Computed values

* IrMg3Y4 (P4/mmm): r²SCAN atomic volume 25.5 Å3/atom
* PbO (P4/nmm): r2SCAN+D3 atomic volume 20.1 Å3/atom; vs experiment: volume = 19.68 Å³/atom (77 K, diffraction)